Simulation summary

compound  symmetry  system  functional  remark  result  experiment
As2Ga7P4Sb  R3m  -  PET-OMat-S (machine-learned potential)  -  enthalpy of formation -0.3 eV per atom  -
Ba-Mg-Zn compound BaMgZn2  Pnma  -  r²SCAN  -  CIELAB lightness 83; CIE 1976 a* coordinate -1; b* 1; CIE 1976 a,b chroma 1  -
lanthanum zirconium antimonide (LaZrSb2)  R-3m  -  r2SCAN+rVV10  -  ε″ (interband, 3 eV) 13; ε″ (interband, 5 eV) 9.3  -
YSb(100) grown on KN3(001)  -  -  r2SCAN+rVV10  this method failed a lab check: work of separation  work of interfacial separation 0.639 J m-2  -
ordered In0.75Ga0.25Sb  P-43m  -  r2SCAN+rVV10  -  electron effective mass 0.02 m0  -
C38-type AlGeMn  -  -  DFT-LDA  -  calculated band gap E_g 0.0 eV  band gap 0 eV (metallic, no gap)
C3Ge2  C2/m  -  rev-vdW-DF2  -  cell volume per atom 11 A^3/atom  -
ZrGeTeSe3  Cmc21  -  r2SCAN+rVV10 shifted to the HSE06 gap  -  calculated onset–gap separation (E_onset − E_gap) 0.25 eV; energy at which direct absorption first reaches 10 per micrometre 1.63 eV; absorption coefficient at 589 nm from direct transitions 10 per μm; maximum theoretical PV efficiency for a 0.5-micrometer-thick absorber (direct absorption only) 24.6 %  -
Ag-Zn-Ga compound AgZn6Ga  Amm2  -  r²SCAN  -  spectral extent of optical hyperbolicity 0.00 eV; average interband dielectric loss factor ε″ over the 800–2500 nm band 81  -
AsNThZn  P4/nmm  temperature: 300, grain: 20  Boltzmann equation in r2SCAN  -  BTE-calculated mean phonon thermal conductivity κ_ph at 300 K using the r²SCAN functional 7.97 W/(m·K); lowest principal lattice thermal conductivity at 300 K from the phonon Boltzmann equation with r2SCAN force constants 2.27 W/(m·K); max/min LTC anisotropy at 300 K (DFT-r2SCAN + BTE) 4.77; mean relative spectral width of the phonon modes at 300 K from Boltzmann transport theory at the r²SCAN level 1.60 %; Wigner coherence term as a fraction of the total lattice thermal conductivity at 300 K (r2SCAN, Boltzmann transport) 1.00 %; r²SCAN κ_l,avg at T = 300 K and grain size d = 20 nm 3.73 W/(m·K)  -
iron silicide (FeSi)  P21/c  -  r²SCAN  -  calculated band gap E_g 0.0 eV  FeSi (B20, P213): band gap 0.05 eV (at low temperature, approximate)
Co2CuFe3O24P6  P1  -  r2SCAN+U  -  minimum P–O interatomic distance 1.51 Å; minimum Fe–O interatomic distance 1.90 Å; minimum Cu–O interatomic distance 1.91 Å; minimum Co–O interatomic distance 2.04 Å  -
scandium lithium hafnium selenide (ScLiHfSe4)  Imma  -  r²SCAN  -  enthalpy of formation -1.7 eV per atom  -
NaMnBr2Cl  Cmcm  -  r2SCAN+U+rVV10  -  electric field gradient V_zz at Na 0.23 ×10²¹ V/m²; Na quadrupolar asymmetry parameter η_Q 0.38; Na NQCC (absolute value) 0.566 MHz; highest nuclear quadrupole resonance frequency of sodium 0.290 MHz; electric field gradient V_zz at Mn 0.47 ×10²¹ V/m²; Mn quadrupolar asymmetry parameter η_Q 0.52  -
Br3NW  P-1  -  r2SCAN+rVV10 shifted to the HSE06 gap  -  refractive index n (λ → ∞) 2.47; electronic contribution to the dielectric constant 6.09; refractive index at 589 nm 3.04; birefringence Δn at long wavelengths 0.184; birefringence at 589 nm 0.362; energy at which direct absorption first reaches 1 per micrometre 2.25 eV  -
Zr-Bi compound Zr3Bi  P4/mmm  -  r²SCAN  -  minimum Zr–Bi interatomic distance 3.16 Å; minimum Zr–Zr interatomic distance 3.16 Å  -
fluorite-type NiSi2  -  -  rSCAN  -  cell volume per atom 13 A^3/atom  volume 13.17 Å³/atom (diffraction)
cubic TaN(100) grown on BaAgSb(10-10)  -  -  r2SCAN+rVV10  this method failed a lab check: work of separation  work of interfacial separation 0.731 J m-2  -
Sc8P3NS3  R-3m  -  r²SCAN  -  bulk modulus 96 GPa  -
cristobalite-type AsBO4  I-4  As-on-B antisite  r2SCAN with HSE06 band edges  further charges may be stable  ZPL energy for electron capture by the +1 charge state 3.80 eV; Franck–Condon relaxation energy on electron trapping by the +1 charge state 1.52 eV; mean phonon energy ħω for electron capture at q = +1 78 meV; classical energy barrier to non-radiative electron capture by the defect in charge state +1 0.85 eV; emission maximum assuming radiative electron capture by a center of charge +1 2.28 eV; emission bandwidth at 300 K for electron capture by a center of charge +1 0.85 eV  -
iridium selenide (Ir2Se3)  R-3c  holes in the valence band  r2SCAN + SOC  The undoped crystal's own electrons and holes change the coefficient by 10 μV/K or more up to 10¹⁸ per cm³ at 600 K and up to 10¹⁹ at 900 K, and the second set's often at heavier doping and lower temperature too. Those values hang on the gap, and on giving electrons and holes the same relaxation time. r2SCAN usually makes a gap too narrow. HSE06 gives these bands a gap of 1.07 eV  maximum power factor per unit relaxation time (PF/τ) at 300 K 20 ×10¹⁰ W/(m K² s); maximum power factor per unit relaxation time (PF/τ) at 600 K 42 ×10¹⁰ W/(m K² s); maximum power factor per unit relaxation time (PF/τ) at 900 K 57 ×10¹⁰ W/(m K² s)  -
LiZnGe3  Pmc21  -  r²SCAN  -  density 5.04 g cm⁻³; decomposition energy ΔE_d (compound minus competing phases) 116 meV/atom; cohesive energy E_c 2.98 eV per atom; DOS at E_F 0.29 per eV per atom  -
PbNb3S6  P63/mcm  -  r²SCAN  -  ε″ (interband, 0.5 eV) 4.2; ε″ (interband, 0.75 eV) 0.15; ε″ (interband, 1 eV) 0.08; ε″ (interband, 1.25 eV) 0.16; ε″ (interband, 1.5 eV) 3.4; ε″ (interband, 2 eV) 8.5  -
Janus SnSeS  P3m1  -  r2SCAN+rVV10  -  calculated min. direct gap 1.74 eV; calculated energy gap including spin-orbit interaction 1.08 eV  SnSeS (alloy, P-3m1): band gap 1.59 eV (nanostructure, diffuse reflectance)